First-principles data

At the HSE06+D3 level, GaIn3Te2Se2 (Pm, no. 6) shows an average volume per atom of 32.2 A^3/atom. At the PBE level, Hg3Se2Br2 (C2/m, no. 12) shows an average volume per atom of 32.1 A^3/atom. In experiments on Hg3Se2Br2 (C2/m), the volume is 28.79 Å³/atom (diffraction). According to r2SCAN, IrLa2CaO6 (C2/m, no. 12) has an average volume per atom of 14.7 A^3/atom. According to PET-MAD-S 1.6 (machine-learned potential), Ba2SrSO6 (Fm-3m) (at 4.5 GPa) has an average volume per atom of 13.2 A^3/atom. At the LDA level, platinum diselenide (R-3m, no. 166) shows an average volume per atom of 21.4 A^3/atom. Experiment gives PtSe2 (P-3m1) a volume of 20.18 Å³/atom (diffraction). At the r2SCAN level, Al3AgLa (Cmcm, no. 63) shows an average volume per atom of 21.0 A^3/atom. At the OFR2 level, SnCu3 (P6_3/mmc, no. 194) (+2% biaxial strain in the (0001) plane) shows an average volume per atom of 14.2 A^3/atom. In experiments on unstrained SnCu3 (Cmcm), the volume is 14.29 Å³/atom (293 K, diffraction). According to r2SCAN, MgSe2 (Pnnm, no. 58) has an average volume per atom of 23.1 A^3/atom. At the MACE-MPA-0 (machine-learned potential) level, SnLaSbSe6 (P312, no. 149) shows an average volume per atom of 29.4 A^3/atom. According to r2SCAN, CoPtPd2Si5 (P3m1) (-3% uniaxial strain along [0001]) has an average volume per atom of 15.1 A^3/atom. According to PET-OMAD-S (machine-learned potential), Zn3La2Si (Fmmm, no. 69) (remark: doubtful: it relaxed to a cell whose proportions differ from the given one's by over 8%) has an average volume per atom of 21.5 A^3/atom. According to PBEsol, HfMg2O4 (C2/m, no. 12) (-1.5% biaxial strain in the (100) plane) has an average volume per atom of 12.6 A^3/atom. At the PBEsol level, CuMo (Pmma, no. 51) shows an average volume per atom of 13.4 A^3/atom. At the r2SCAN level, Zn2MgCaO4 (Cmc2_1, no. 36) shows an average volume per atom of 13.0 A^3/atom. According to r2SCAN+rVV10, GaPdSr2 (R3m, no. 160) has an average volume per atom of 33.3 A^3/atom. According to r2SCAN+D4, trigonal selenium (P3_121, no. 152) (-2.25% biaxial strain in the (10-10) plane) has an average volume per atom of 27.4 A^3/atom. In the lab, unstrained Se (P3121) shows a volume of 26.10 Å³/atom (diffraction). At the r2SCAN+rVV10 level, Ra2OAtF (C2/m, no. 12) shows an average volume per atom of 31.6 A^3/atom. According to r2SCAN, a random solid solution of LaSc0.375Lu0.625O3 (Pnma, no. 62) has an average volume per atom of 14.2 A^3/atom. At the r2SCAN level, Au3Rb2Fr (P4/mmm, no. 123) shows an average volume per atom of 36.4 A^3/atom. According to PET-OMat-S (machine-learned potential), Bi2Sn2InTl (Pm, no. 6) has an average volume per atom of 30.3 A^3/atom. At the r2SCAN level, Li2ZrWN4 (Pmn21) shows an average volume per atom of 12.1 A^3/atom. At the r2SCAN level, silver sulfide (P2_12_12_1, no. 19) shows an average volume per atom of 18.3 A^3/atom. Measurements on Ag2S (P21/c) find a volume of 18.90 Å³/atom (diffraction). According to r2SCAN+rVV10, rock-salt lanthanum arsenide has an average volume per atom of 29.4 A^3/atom. When it is measured, the volume is 29.09 Å³/atom (diffraction). According to r2SCAN, RhCoAs (Pnma, no. 62) has an average volume per atom of 13.9 A^3/atom. When it is measured, the volume is 12.99 Å³/atom (diffraction).